- B2 AlRu: r²SCAN+D3 lattice constant a 2.969 Å; vs measured: a = 2.992 Å (quoted from Fleischer et al.)
- Ba6ZrSe5S3 (Fmm2): GGA-PBEsol volume 34 Å³/atom
- BrCl5La2 (Pm): r²SCAN+rVV10 energy of formation -2.8 eV/atom
- Ca5Cu4Mg (C2/m): r²SCAN interband ε2 (3 eV) 3.2, interband ε2 (5 eV) 2.9